DFT results

Task: estimate the DFT (PBEsol) result for cubic Ba2ScRuO6 in Fm-3m (remark: not the ground state; without LO-TO splitting).
Answer: highest zone-center phonon 754 cm⁻¹

Task: estimate the DFT (PBEsol) result for tetragonal RbKSe in P4/nmm (remark: without LO-TO splitting).
Answer: highest zone-center phonon 153 cm⁻¹

Task: estimate the DFT (PBEsol) result for cubic Sr2AlNbO6 in Fm-3m (+4.5% [111] uniaxial strain, lateral dimensions fixed) (remark: without LO-TO splitting).
Answer: highest zone-center phonon 788 cm⁻¹

Q: What does r2SCAN meta-GGA give for rhombohedral MgZnTi2O6 in R3 (remark: without LO-TO splitting)?
A: The highest zone-center phonon is 710 cm⁻¹.

Task: estimate the r2SCAN meta-GGA result for hexagonal Nd4MnOSe6 in P6_3mc (remark: without LO-TO splitting).
Answer: highest zone-center phonon 384 cm⁻¹

Task: estimate the HSE06+D3 result for rhombohedral HfZr3Cl8 in R3m (remark: without LO-TO splitting).
Answer: highest zone-center phonon 349 cm⁻¹

Q: What does r2SCAN meta-GGA give for tetragonal Y3Si2C2 in I4/mmm (with the lattice vectors of U3Si2C2) (remark: without LO-TO splitting)?
A: The highest zone-center phonon is 893 cm⁻¹.

Task: estimate the r2SCAN+U result for monoclinic KMnPO3F3 in P2_1/c (remark: without LO-TO splitting).
Answer: highest zone-center phonon 1160 cm⁻¹

Task: estimate the HISS result for cubic Fr2BaSrF6 in Fm-3m (remark: without LO-TO splitting).
Answer: highest zone-center phonon 428 cm⁻¹

Q: What does r2SCAN meta-GGA give for rhombohedral CuGePSe in R3m (remark: without LO-TO splitting)?
A: The highest zone-center phonon is 382 cm⁻¹.

Task: estimate the DFT (PBEsol) result for Zn4SSeTe2 in I-42m (remark: without LO-TO splitting).
Answer: highest zone-center phonon 279 cm⁻¹

Q: What does optB88-vdW give for tetragonal ScRhIr2 in P4/mmm (remark: without LO-TO splitting)?
A: The highest zone-center phonon is 242 cm⁻¹.

Task: estimate the r2SCAN meta-GGA result for trigonal CsTa3O6(SeO3)2 in P-3m1 (remark: has imaginary modes; without LO-TO splitting).
Answer: highest zone-center phonon 1038 cm⁻¹

Q: What does optPBE-vdW give for hexagonal Ta2P3 in P-6m2 (with the lattice vectors of Mo2P3) (remark: without LO-TO splitting)?
A: The highest zone-center phonon is 612 cm⁻¹.

Task: estimate the HSE06 hybrid DFT result for rhombohedral Ca2PtGaO6 in R-3 (P = 12 GPa) (remark: without LO-TO splitting).
Answer: highest zone-center phonon 833 cm⁻¹

Q: What does MACE-MPA-0 (machine-learned potential) give for Mn2FeNi in Pmm2 (at 6 GPa) (remark: without LO-TO splitting)?
A: The highest zone-center phonon is 271 cm⁻¹.

Q: What does r2SCAN meta-GGA give for weberite-type La3NbO7 in Pnma (remark: without LO-TO splitting)?
A: The highest zone-center phonon is 821 cm⁻¹.

Task: estimate the HSE06 hybrid DFT result for Mn2P in P4/nmm (on the lattice of Mn2As) (remark: without LO-TO splitting).
Answer: highest zone-center phonon 248 cm⁻¹

Experimentally, CaV2O5 (Pmmn) has a highest zone-centre phonon of 956 cm⁻¹ (unpolarized infrared reflectivity).
Q: What does r2SCAN+U give for orthorhombic CaV2O5 in Cmcm (remark: without LO-TO splitting)?
A: The highest zone-center phonon is 1011 cm⁻¹.

Q: What does r2SCAN meta-GGA give for monoclinic Gd3(BO3)2F3 in C2/c (remark: without LO-TO splitting)?
A: The highest zone-center phonon is 1386 cm⁻¹.

Q: What does r2SCAN+rVV10 give for monoclinic Cs2Nb3O5Cl7 in C2/c (remark: without LO-TO splitting)?
A: The highest zone-center phonon is 935 cm⁻¹.

Experimentally, unstrained ZrGeO4 (I41/a) has a highest zone-centre phonon of 802 cm⁻¹ (powder, Raman spectroscopy).
Task: estimate the DFT (PBEsol) result for tetragonal ZrGeO4 in I4_1md (with the lattice vectors of ZrPbO4) (remark: without LO-TO splitting).
Answer: highest zone-center phonon 618 cm⁻¹

Q: What does HSE06 hybrid DFT give for hexagonal Pt2B in P6_3/mmc ((0001) biaxial strain, ε = +0.75%) (remark: without LO-TO splitting)?
A: The highest zone-center phonon is 518 cm⁻¹.

Q: What does HISS give for rhombohedral Y2In2BN5 in R-3m (remark: without LO-TO splitting)?
A: The highest zone-center phonon is 767 cm⁻¹.

Q: What does PET-OMAD-S (machine-learned potential) give for cubic SrMgAgBi in F-43m (remark: without LO-TO splitting)?
A: The highest zone-center phonon is 147 cm⁻¹.

Task: estimate the GFN1-xTB (tight binding) result for orthorhombic Al4P3As in Amm2 (remark: without LO-TO splitting).
Answer: highest zone-center phonon 385 cm⁻¹

Q: What does DFT-LDA give for cubic Ti4BN3 in Pm-3m (remark: without LO-TO splitting)?
A: The highest zone-center phonon is 680 cm⁻¹.

Task: estimate the SOGGA result for rhombohedral La2Se3 in R-3c (remark: without LO-TO splitting).
Answer: highest zone-center phonon 177 cm⁻¹

Task: estimate the DFT (PBEsol) result for rhombohedral In3PO7 in R3m (remark: without LO-TO splitting).
Answer: highest zone-center phonon 1020 cm⁻¹

Q: What does HSE06 hybrid DFT give for triclinic HgGa2SeTe3 in P1 (remark: without LO-TO splitting)?
A: The highest zone-center phonon is 232 cm⁻¹.

Q: What does PET-OMat-S (machine-learned potential) give for tetragonal NaMgPO4 in I-4 (P = 20 GPa) (remark: without LO-TO splitting)?
A: The highest zone-center phonon is 1085 cm⁻¹.

Experiment gives Mg2GeO4 (Fd-3m) a highest zone-centre phonon of 777 cm⁻¹ (powder, Raman).
Task: estimate the r2SCAN meta-GGA result for orthorhombic Mg2GeO4 in Pnma (remark: without LO-TO splitting).
Answer: highest zone-center phonon 802 cm⁻¹